Calculated properties

At the HSE06+D3 level, kagome Fe3Sn2 shows a magnetization M of 1.6 Bohr magnetons per atom. In the lab, Fe3Sn2 (R-3m) shows a net moment of 1.18 μB/atom (roughly, at 5 K).

At the r²SCAN level, cubic Laves phase PuIr2 shows a magnetization M of 0.0 Bohr magnetons per atom.

According to r²SCAN+rVV10, SrIr (R-3m) has a magnetization M of 0.0 Bohr magnetons per atom.

At the r²SCAN level, Ag48In15P (P-6m2) shows a magnetization M of 0.0 Bohr magnetons per atom.